DFT results

- cubic perovskite SZO: r²SCAN bulk modulus K 167 GPa [experimental value: SrZrO3 (Pnma): bulk modulus 157 GPa (powder, quoted from McKnight et al. and Knight and Bull)]
- WRhPtPd [No. 99]: PET-OMat-S (machine-learned potential) bulk modulus K 219 GPa
- La5Sn2C2 [No. 55]: r²SCAN bulk modulus K 52 GPa
- Nb2VC2 [No. 12]: r²SCAN bulk modulus K 235 GPa
- V7Co [No. 200]: MACE-MPA-0 (machine-learned potential) bulk modulus K 156 GPa
- α-bismuth octaborate: r²SCAN bulk modulus K 29 GPa
- Cs3ZnCl5 [No. 140]: r²SCAN+rVV10 bulk modulus K 17 GPa
- BaSrLaWO6 [P-1]: r²SCAN+U bulk modulus K 129 GPa